First ionisation energy
- Cf: 606 kJ/mol
- Es: 614 kJ/mol
- No: 639 kJ/mol
- Lr: 479 kJ/mol